Calculated properties

According to BLYP, A15 Cr$_3$Ga has a spin moment at the Cr site of 0.00 μ_B.

According to vdW-DF3-opt2, MgCr$_2$O$_4$ (magnesium chromite) (space group No. 227) has a spin moment at the Cr site of 2.33 μ_B. In the lab, MgCr2O4 (Fd-3m) shows an ordered moment of 2.2 μB (spinel, for Cr).